BrKO3 [R3m]; r²SCAN+D3(BJ)-ATM; volume: 17 Å³ per atom [expt.: volume 16.95 Å³/atom (diffraction)]